According to r2SCAN, Ni<sub>2</sub>Se (P4/nmm, #129) has a formation energy of -0.01 eV per atom.
At the HSEsol level, V<sub>2</sub>CAs MAX phase shows a lattice constant a of 3.061 Å and a lattice constant c of 11.071 Å. In the lab, it shows a = 3.113 Å (powder, X-ray diffraction).
At the r2SCAN+rVV10 level, BiScS<sub>3</sub> (P2<sub>1</sub>/m, #11) shows a distance to the next valence band of 0.34 eV.
According to r2SCAN, CaY2ZrAs4 (P2/m) has a colour CIELAB (L*) of 70, a colour CIELAB (a*) of -2, a colour CIELAB (b*) of 6 and a colour CIELAB (C*) of 6.
At the HSE06 + spin-orbit coupling level, electrons in ZnSnAsP (Cc, #9) shows a Seebeck coefficient at 600 K (doping 1e+18 per cm³) of -278 μV/K, a Seebeck coefficient at 600 K (doping 1e+19 per cm³) of -132 μV/K and a Seebeck coefficient at 600 K (doping 1e+20 per cm³) of -131 μV/K.
According to r2SCAN+U+rVV10, RbMgMnCl<sub>6</sub> (C2, #5) has an electron density of states mass of 6.8 m_e, an effective density of conduction states at 300 K of 4.5e+20 per cm³, a distance to the next conduction band of its spin of 4.99 eV, a distance to the conduction bottom of the other spin of 2.63 eV, a hole mass of 11 m_e and a hole density of states mass of 7.5 m_e.
According to r2SCAN+rVV10, RbMnTiSe<sub>3</sub> (P2<sub>1</sub>/m, #11) has a nearest neighbours (Mn–Se) of 2.44 Å, a nearest neighbours (Ti–Se) of 2.62 Å and a nearest neighbours (Rb–Se) of 3.38 Å.
At the r2SCAN level, LaVSn<sub>3</sub> (P6<sub>3</sub>/mmc, #194) shows a colour CIELAB (L*) of 81, a colour CIELAB (a*) of -4, a colour CIELAB (b*) of 3 and a colour CIELAB (C*) of 5.
According to rVV10, C<sub>2</sub>H<sub>7</sub>N<sub>3</sub>O<sub>2</sub> (P-1, #2) (under biaxial strain of +2.4% in the (010) plane) (remark: doubtful: two programs disagree under rVV10) has a hole mass (harmonic mean over directions) of 4.007 m_e.
At the r2SCAN level, Zr<sub>2</sub>Al<sub>5</sub>Si (Pbam, #55) shows a colour CIELAB (L*) of 78, a colour CIELAB (a*) of 6, a colour CIELAB (b*) of 4 and a colour CIELAB (C*) of 7.
According to r2SCAN, Y<sub>6</sub>Al<sub>2</sub>SiS<sub>14</sub> (P3, #143) has a powder d of 3.12 pm/V, a largest d with pump and harmonic polarised alike of 6.63 pm/V and a Miller ratio of 0.021 pm/V.
At the r2SCAN+U+rVV10 level, Rb<sub>2</sub>MnBr<sub>5</sub> (I4mm, #107) shows a mean Bader basin volume (Rb) of 29.0 Å³, a mean Bader basin volume (Mn) of 12.2 Å³ and a mean Bader basin volume (Br) of 38.2 Å³.
At the r2SCAN+U level, the (110) nickel(II) molybdate surface (Cmcm, #63) (outermost layer O, subsurface Mo and 3 O) shows a moment within spheres of topmost atoms (Ni) of 1.65 μB.
According to r2SCAN, K<sub>2</sub>HBO<sub>2</sub> (Cmc2<sub>1</sub>, #36) has a hole mass (along c) of 3.1 m_e and a hole mass (along b) of 6.3 m_e.
At the HSE06 level, Ba-site La in Ba<sub>3</sub>SnTeS<sub>4</sub> (Cmcm, #63) (4c position, (x, y, z) = (0, 0.05, 0.25)) shows a transition level above valence band (+1/-1) of 1.77 eV and a transition level below conduction band (+1/-1) of 0.99 eV.
At the r2SCAN+rVV10 level, C<sub>8</sub>H<sub>6</sub>N<sub>2</sub>O<sub>2</sub> (P-1, #2) shows an electron mass (at 17° from [10−1]) of 2.6 m_e, an electron mass (at 35° from [110]) of 6.2 m_e and an electron mass (at 22° from [1−10]) of 7.6 m_e.
According to r2SCAN+rVV10, copper antimony diselenide (Pnma, #62) has a layer thickness between outermost nuclei of 5.44 Å, a layer spacing in the crystal of 7.46 Å and a shortest contact between layers of 3.21 Å.
At the r2SCAN level, Ti<sub>2</sub>Ir<sub>3</sub>Al (Cmmm, #65) shows a volume of 14.5 Å³ per atom.
At the RPBE level, the (311) C15 HfW<sub>2</sub> surface (slab: large) shows an adsorption energy of H2O by RPBE of -0.76 eV, an adsorption energy of NH3 by RPBE of -1.16 eV and an adsorption energy of H2O less that of NH3 by RPBE of 0.396 eV.
According to r2SCAN+rVV10 shifted to the HSE06 gap, C<sub>20</sub>H<sub>13</sub>Cl<sub>2</sub>N<sub>3</sub> (P-1, #2) has a refractive index at long wavelengths of 1.87, an electronic permittivity of 3.48, a refractive index at 589 nm of 1.93, a birefringence at long wavelengths of 0.422, a birefringence at 589 nm of 0.490 and a Abbe number of 17.
According to a dielectric-dependent hybrid + spin-orbit coupling, the β-AlGaO<sub>3</sub>/β-(Al<sub>x</sub>Ga<sub>1−x</sub>)<sub>2</sub>O<sub>3</sub> (x = 0.125) heterojunction, strained to β-Al<sub>1.5</sub>In<sub>0.25</sub>Ga<sub>0.25</sub>O<sub>3</sub> (010) (remark: this method failed a lab check: barrier for holes) has a hole barrier from the first layer into the second of -0.045 eV.
According to r2SCAN, SrMo6Se4S4 (P1) has a shear modulus of 30.2 GPa, a Young's modulus of 78.1 GPa, a Poisson ratio of 0.29, a density of 5.94 g/cm³, a hydrostatic bulk modulus of 59.9 GPa and a universal anisotropy index of 1.3.
According to HSE06, MgV<sub>2</sub>O<sub>2</sub>F<sub>6</sub> (C2, #5) has a sizes of the largest moments within atomic spheres (V) of 0.77 μB and a sizes of the largest moments within atomic spheres (O) of 0.12 μB.
According to r2SCAN, Hf<sub>3</sub>Nb<sub>2</sub>In<sub>3</sub> (Immm, #71) has a states at the Fermi level of 0.70 per eV per atom.
At the r2SCAN level, LiHo<sub>4</sub>Ge<sub>4</sub> (Pnma, #62) shows a states at the Fermi level of 0.37 per eV per atom.
According to PET-OMat-S (machine-learned potential), In<sub>3</sub>ScO<sub>6</sub> (R-3, #148) (shear strain of +3.6% between the [11-20] and [0001] directions) has an energy relative to the unstrained cell of 3.299 meV/atom and a shear stress of 2.196 GPa.
According to HSE06, Sr<sub>2</sub>HfGeO<sub>6</sub> (I4/m, #87) has a computed band gap of 6.40 eV.
According to HSE06, Th<sub>2</sub>Ta<sub>2</sub>ON<sub>4</sub>S<sub>2</sub> (I4/mmm, #139) has a computed least direct gap of 1.63 eV and a computed band gap with spin-orbit coupling of 1.48 eV.
According to r2SCAN, Ta4AlC2S (P-6m2) has a field gradient Vzz (Al) of -4.36 ×10²¹ V/m², a field gradient's asymmetry (Al) of 0.00, a quadrupole coupling size (Al) of 15.5 MHz, a highest NQR line (Al) of 4.64 MHz, a field gradient Vzz (C) of 0.30 ×10²¹ V/m² and a field gradient's asymmetry (C) of 0.00.
According to r2SCAN+rVV10, Cs<sub>2</sub>NaInI<sub>4</sub> (P2/m, #10) has a formation energy of -1.33 eV per atom.
At the r2SCAN+U level, Sr<sub>2</sub>YFe<sub>3</sub>O<sub>8</sub> (P4/mmm, #123) (temperature: 300 K) shows a lattice thermal conductivity of 4.5 W/(m K), an isotopically pure lattice thermal conductivity of 4.5 W/(m K), a lattice thermal conductivity in 100 nm grains of 3.4 W/(m K), a lattice thermal diffusivity of 1.7 mm²/s, an isochoric heat capacity of 2.69 MJ/(m³ K) and a heat capacity weighted anharmonic linewidth percent of frequency of 4.1.
According to r2SCAN, Ni<sub>3</sub>Cu<sub>3</sub>In<sub>2</sub> (Pmmm, #47) has a colour CIELAB (L*) of 79, a colour CIELAB (a*) of 0.00, a colour CIELAB (b*) of 1 and a colour CIELAB (C*) of 1.